MnPd6Pt (space group Fm-3m) was studied in DFT-r2SCAN, where its computed E_g equals 0.00 eV.

Ba2Pd5Pt5 (space group Pmmm) was studied in DFT-r2SCAN, where its (ρλ)_max (worst transport axis) equals 19.4 ×10⁻¹⁶ Ω m².

Within DFT-HSE06, the Ti–Li complex (Ti_{Hf}–Li_{i}) in monoclinic hafnium oxide is found to have a charge-state transition level (2+/+) referenced to the VBM of 0.25 eV, a charge-state transition level (2+/+) under the CBM of 5.44 eV, a charge-state transition level (+/0) referenced to the VBM of 3.36 eV, a charge-state transition level (+/0) under the CBM of 2.33 eV, a charge-state transition level (0/−) referenced to the VBM of 4.89 eV and a charge-state transition level (0/−) under the CBM of 0.80 eV.

Within DFT-r2SCAN, Hf4NiPt3 (space group Pm) is found to have a plasma frequency of 3.10 eV, an rms electron group velocity at E_F of 3.23 ×10⁵ m/s, a product of resistivity and mean free path of 17.8 ×10⁻¹⁶ Ω m², a minimum plasma frequency of 2.83 eV, a largest principal plasma frequency of 3.37 eV and a ρ × λ (best axis) of 15.6 ×10⁻¹⁶ Ω m².

W replacing Zr (W_{Zr}) in Bi2FeSc3Zr3 (space group P-62m) (11.1% W substitution) was studied in DFT-HSE06 (remark: doubtful: the cells may differ in a second way, such as a distortion that only some of them made, so their differences needn't come from the stated change), where its DOS near E_F (about ±0.4 eV) equals 0.575 states/eV per atom.

Within Stillinger-Weber (force field), Cd3SSe2TeZn (space group Cm) (ε_[010] = +3%, uniaxial) is found to have a volume per atom of 27.3 Å³/atom.

Within r²SCAN+rVV10, FeLa2Si (space group R3m) is found to have a La 5d PDOS per atom integrated over occupied states of 2.2, an occupied La 5d band center relative to the Fermi level of -1.61 eV, a La 4f PDOS per atom integrated over occupied states of 0.1, an occupied La 4f band center relative to the Fermi level of -1.38 eV, a Fe 3d PDOS per atom integrated over occupied states of 6.7 and an occupied Fe 3d band center relative to the Fermi level of -2.39 eV.

Al24LaN32Sc7 (space group Cmm2) was studied in r²SCANh, where its magnetic moment per atom equals 0.00 Bohr magnetons per atom.

Within DFT-r2SCAN, Y2(SO4)3 (yttrium sulfate) (space group C2/c) is found to have an electron effective mass for density of states calculations of 12 m₀, an effective density of states for electrons at T = 300 K of 1.1e+21 per cm³, an energy separation to the next conduction band of 0.00 eV, a hole eff. mass of 13 m₀, a density-of-states mass m_d* for holes of 12 m₀ and a valence band effective density of states N_v at 300 K of 1e+21 per cm³.

MgB4 (magnesium tetraboride) (space group Pnma) was studied in perturbation theory (r²SCAN), where its ε_inf specified in the AMSET settings equals 10.5.

Within r²SCAN shifted to the HSE06 gap, B2CaS4 (space group R-3) is found to have a long-wavelength index of refraction of 2.17, a clamped-ion dielectric permittivity ε(∞) of 4.72, a 589 nm refractive index of 2.27, an optical birefringence (λ → ∞) of 0.381, an optical birefringence at 589 nm of 0.444 and a V_d of 15.

Within r²SCAN+rVV10 with HSE06 band edges, P vacancy in In2AsP (space group P-4m2) (remark: further charges may be stable) is found to have a no-phonon line energy for hole trapping by the defect in charge state -1 of 0.62 eV, a reorganization energy for hole capture by the q = -1 defect of 0.19 eV, an avg. phonon energy (h⁺ capture at q = -1) of 13 meV, a S (Huang–Rhys, lower bound) for h⁺ capture at q = -1 of 14.2, a classical barrier for nonradiative hole capture in charge state -1 of 0.24 eV and a luminescence band maximum for radiative capture of a hole by the defect with charge -1 of 0.43 eV.

Within DFT-r2SCAN, YAg2Zn3 (space group P6/mmm) is found to have an electric field gradient V_zz at Y of 4.68 ×10²¹ V/m², an Y quadrupolar asymmetry parameter η_Q of 0.00, an electric field gradient V_zz at Ag of -5.29 ×10²¹ V/m², an Ag quadrupolar asymmetry parameter η_Q of 0.00, an electric field gradient V_zz at Zn of -3.14 ×10²¹ V/m² and a Zn quadrupolar asymmetry parameter η_Q of 0.68.

Within DFT-r2SCAN, CaRuIrGe2 (space group I-4m2) is found to have a volume per atom of 18.0 Å³/atom.

Within DFT-r2SCAN, N8Si6Sr (space group Imm2) is found to have a crystal density of 3.47 g/cm³, a ΔE vs. competing phases of -4 meV atom⁻¹ and an atomization energy per atom of 5.84 eV per atom.

LiO6OsPb2 (space group I4/m) was studied in DFT-r2SCAN, where its avg. Bader vol. (Li) equals 3.1 Å³, its avg. Bader vol. (Pb) equals 18.7 Å³, its avg. Bader vol. (Os) equals 9.2 Å³ and its avg. Bader vol. (O) equals 12.4 Å³.

Pd6SnY2 (space group P-3m1) was studied in DFT-r2SCAN, where its plasma frequency equals 4.05 eV, its rms electron group velocity at E_F equals 5.36 ×10⁵ m/s, its product of resistivity and mean free path equals 17.7 ×10⁻¹⁶ Ω m², its minimum plasma frequency equals 3.12 eV, its largest principal plasma frequency equals 5.47 eV and its ρ × λ (best axis) equals 10.1 ×10⁻¹⁶ Ω m².

A vacant Cs site (Va_{Cs}) in Cs2H12N6Sn (space group P-3) was studied in r²SCAN+rVV10 with HSE06 band edges (remark: further charges may be stable), where its charge-state transition level (0/−) referenced to the VBM equals 1.61 eV and its charge-state transition level (0/−) under the CBM equals 2.64 eV.

F2FrH4N (space group Pnma) was studied in DFT-r2SCAN, where its electric field gradient V_zz at Fr equals -9.04 ×10²¹ V/m², its Fr quadrupolar asymmetry parameter η_Q equals 0.10, its electric field gradient V_zz at N equals 0.47 ×10²¹ V/m², its N quadrupolar asymmetry parameter η_Q equals 0.61, its N quadrupolar coupling constant C_Q (absolute value) equals 0.231 MHz and its highest ν_NQR(N) equals 0.209 MHz.

SSe6TeZr4 (space group Pm) was studied in r²SCAN+D3(BJ) (remark: doubtful: the gap is so narrow that the bands may be crossed or inverted), where its computed E_g equals 0.07 eV.

Within anisotropic Eliashberg theory in r²SCAN, BC5Hf6 (space group C2/m) is found to have a superconducting transition temperature from anisotropic Eliashberg theory with the r2SCAN functional of 0.0 K.

Within DFT-r2SCAN, non-crystalline Ti–Ta–Cu (55 at.% Ti, 30 at.% Ta and 15 at.% Cu) (remark: a learned potential made the glass; some cells are partly ordered; this method failed its lab check) is found to have a total thermal conductivity κ_tot at 600 K of 9.75 W/(m K).

Within HSEsol, wurtzite copper hydride is found to have a volume per atom of 7.8 Å³/atom. When it is measured, the volume is 8.36 Å³/atom (diffraction).

Within DFT-r2SCAN, Li5TaO5 (space group C2/c) is found to have a splitting of the top two valence bands of 0.00 eV.